HSE06 gives Mg3 N1 Sb1 (Pm-3m, no. 221) (+1.6% biaxial strain in the (001) plane, other dimensions held) a theoretical electronic band gap of 1.27 eV. Experiment gives Mg3 N1 Sb1 (Pm-3m) a smallest direct gap of 1.3 eV (film, 295 K, optical absorption onset).
r2SCAN gives Ir1 Mn1 Ni6 (P4/mmm, no. 123) a volume-specific absorption cross-section σ_abs/V of a small sphere in H₂O (400–700 nm) of 12 μm²/μm³ and a volume-specific absorption cross-section σ_abs/V of a small sphere in H₂O (700–1350 nm) of 3.4 μm²/μm³.
r2SCAN with HSE06 band edges predicts that a V_Mg center in Mg1 N2 Sn1 (I-42d, no. 122) (in equilibrium with the phases into which the crystal would decompose) has a ΔE_f(q = +4) with the Fermi energy at the VBM of 3.16 eV, a ΔE_f(q = +3) with the Fermi energy at the VBM of 2.95 eV, a ΔE_f(q = +2) with the Fermi energy at the VBM of 3.27 eV, a ΔE_f(q = +1) with the Fermi energy at the VBM of 5.02 eV, a ΔE_f(q = -1) with the Fermi energy at the VBM of 7.16 eV and a ΔE_f(q = -2) with the Fermi energy at the VBM of 8.92 eV.
r2SCAN gives ordered SrCu2As1.5P0.5 (P-4m2, no. 115) an interband ε_2 at 3 eV of 11 and an interband ε_2 at 5 eV of 8.3.
HSE06 gives C2 Mo1 Ta1 V2 (Pm, no. 6) a theoretical electronic band gap of 0.00 eV.
r2SCAN+rVV10 predicts that the Sc(0001)/CaF2(111) (fluorite structure) interface (remark: this method failed a lab check: a work of adhesion's change between two substrates) has a work of separation W_sep of 0.770 J m⁻², an adhesion work (no more than twice the surface energy of the metal) of 0.771 J m⁻² and a contact angle θ of 119 degrees.
r2SCAN predicts that PtGa (P6/mmm) has a magnetic moment of 0.00 μB/atom.
PBEsol predicts that SrZn4Sb4 (I4/m) has a ρ_calc of 6.762 g/cm³, a nearest-neighbor distance averaged over all atoms of 2.812 Å, a cell parameter a of 8.877 Å, a unit-cell edge length c of 5.212 Å and a ⟨d_NN⟩ (Zn site, 4-fold coordination) of 2.787 Å.